Simulation summary

NbCoPd (space group Cmcm)
functional: DFT-r2SCAN
heat of formation: -0.2 eV per atom

In₁₁TiMo₁₂O₄₈ (space group P1, No. 1)
functional: r²SCAN+U
shear modulus: 86 GPa
modulus of elasticity: 227 GPa

Rb₂LiSbBr₆ (space group Fm-3m, No. 225)
functional: DFT-HSE06
calculated band gap: 3.0 eV

AgPbOBr (space group P4/nmm, No. 129)
functional: r²SCAN+rVV10
principal EFG component Vzz at the Ag site: 1.67 ×10²¹ V/m²
asymmetry parameter η of the Ag EFG tensor: 0.00
principal EFG component Vzz at the Pb site: -28.9 ×10²¹ V/m²
asymmetry parameter η of the Pb EFG tensor: 0.00
principal EFG component Vzz at the O site: 1.03 ×10²¹ V/m²
asymmetry parameter η of the O EFG tensor: 0.00

Ti₃Co₂Rh (space group P4/mmm, No. 123)
functional: r²SCAN+SOC
orbital magnetic moment of cobalt with spins along c: 0.041 Bohr magnetons
orbital magnetic moment of rhodium with spins along c: -0.001 Bohr magnetons
orbital moment per Co atom (M ∥ a): 0.040 Bohr magnetons

Ba₂ScPuO₆ (space group P-1, No. 2)
functional: DFT-r2SCAN
magnetic moment: 0.0 μB per atom

La₄Pd₅Cu₂ (space group P2/m, No. 10)
functional: DFT-r2SCAN
elastic constant C44: 26.7 GPa
elastic constant C55: 22.4 GPa
elastic constant C66: 24.4 GPa
elastic constant C15: -10.0 GPa
elastic constant C25: 1.7 GPa
elastic constant C35: -4.2 GPa

ordered BiSbTe₁.₅Se₁.₅ (space group R3m, No. 160), conduction-band electrons
functional: r²SCAN+SOC
remark: The undoped crystal's own electrons and holes change the coefficient by 10 μV/K or more up to 10¹⁹ per cm³ at 300 K, up to 10¹⁹ at 600 K and up to 10²⁰ at 900 K, and the second set's often at heavier doping and lower temperature too. Those values, of which some even have their sign reversed, hang on the gap, and on giving electrons and holes the same relaxation time. r2SCAN usually makes a gap too narrow. HSE06 gives these bands a gap of 0.06 eV
300 K Seebeck coefficient when doped to 1e+19 carriers per cubic centimeter: -178 uV/K
300 K Seebeck coefficient when doped to 1e+20 carriers per cubic centimeter: -47 uV/K

CaSnGe₂O₆ (space group C2/c, No. 15)
functional: r²SCAN shifted to the HSE06 gap
zero-frequency electronic refractive index: 1.96
optical permittivity ε_opt: 3.85
index of refraction at 589 nm: 2.05
long-wavelength refractive-index anisotropy: 0.070
birefringence value (Δn) at λ = 589 nm: 0.073
direct optical absorption onset E_onset at 1 μm⁻¹: 2.75 eV

Ti4Mn3Co (space group P4/mmm)
functional: DFT-r2SCAN
average Bader charge of Ti: 1.17 e
average Bader charge of Mn: -1.12 e
average Bader charge of Co: -1.31 e

TiMo₃W₂PtIr (space group Pm, No. 6)
functional: r²SCAN+SOC
remark: doubtful: it includes the strain energy of another functional's geometry
heat of formation: -0.2 eV per atom

K₂Te₃ (space group Pnma, No. 62)
functional: r²SCAN+rVV10
average volume per atom: 37 Å^3/atom
measured: volume = 37.70 Å³/atom (diffraction)

Ag₄Ge₂Te₅ (space group R-3m, No. 166)
functional: r²SCAN+rVV10
ε2^inter(3 eV): 15
ε2^inter(5 eV): 5.0

CaLaMg2In2 (space group P-3m1)
functional: DFT-r2SCAN
minimum magnesium–indium bond distance d_min: 2.92 Å
minimum lanthanum–indium bond distance d_min: 3.43 Å
minimum calcium–magnesium bond distance d_min: 3.48 Å

Sr2GeS4 (space group P21/m)
functional: r²SCAN+rVV10
avg. Bader vol. (Sr): 19.0 Å3
avg. Bader vol. (Ge): 12.1 Å3
avg. Bader vol. (S): 31.0 Å3

hexagonal close-packed Y
functional: DFT-r2SCAN
position of the strongest Raman peak: 95 cm-1

Bi2TaNbO8 (space group P-1), 2 + 2 superlattice
functional: MACE-MPA-0 (machine-learned potential)
B0: 94 GPa

Ca2NiTeO6 (space group P21/c), at 600 K
functional: r²SCAN+U
ω at 50% κph accumulation (100 nm grains): 85 cm-1
ω at 90% κph accumulation (100 nm grains): 216 cm-1

Ti₂Cr₃Si₄ (space group P2₁/c, No. 14)
functional: DFT-r2SCAN
n(Ti 3d) per atom summed over filled states: 3.0
centre of gravity of the occupied Ti 3d states with respect to the Fermi energy: -2.24 eV
n(Cr 3d) per atom summed over filled states: 5.4
centre of gravity of the occupied Cr 3d states with respect to the Fermi energy: -2.20 eV
n(Si 3p) per atom summed over filled states: 2.9
centre of gravity of the occupied Si 3p states with respect to the Fermi energy: -4.04 eV

LaBiAl2O6 (space group R3)
functional: DFT-r2SCAN
average volume per atom: 11 Å^3/atom

InAlP (In fraction 0.5)/AlAsP (P fraction 0.4375), strained to GaAs (001)
functional: HSE06+SOC
conduction-band edge of AlAs₀.₅₆₂₅P₀.₄₃₇₅ above that of In₀.₅Al₀.₅P: -0.215 eV
valence-band edge of In₀.₅Al₀.₅P above that of AlAs₀.₅₆₂₅P₀.₄₃₇₅: -0.071 eV
calculated Eg(In₀.₅Al₀.₅P): 2.199 eV
calculated Eg(AlAs₀.₅₆₂₅P₀.₄₃₇₅): 1.914 eV

ordered GaSb₀.₅P₀.₅ (space group P-4m2, No. 115)
functional: r²SCAN+rVV10
1D u_rms(Ga) at 0 K: 0.044 Å
1D u_rms(Sb) at 0 K: 0.037 Å
1D u_rms(P) at 0 K: 0.049 Å

InAlSe₃ (space group Cmc2₁, No. 36)
functional: r²SCAN+rVV10 and r²SCAN
electron Fröhlich coupling constant: 0.622
polaron binding energy E_pol (electron): 17 meV
m*_pol (electron): 0.23 m₀
Fröhlich α (holes): 1.31
polaron binding energy Ep (holes): 36 meV
h⁺ polaron eff. mass: 0.97 m₀

W₃Se₄ (space group P6₃/m, No. 176)
functional: DFT-r2SCAN
isotropic shear modulus μ (Hill approximation): 37.06 GPa
polycrystalline Young's modulus (Hill): 94.27 GPa
elastic constant C11: 89.78 GPa
elastic constant C12: 49.59 GPa
elastic constant C13: 47.73 GPa
elastic constant C33: 172.7 GPa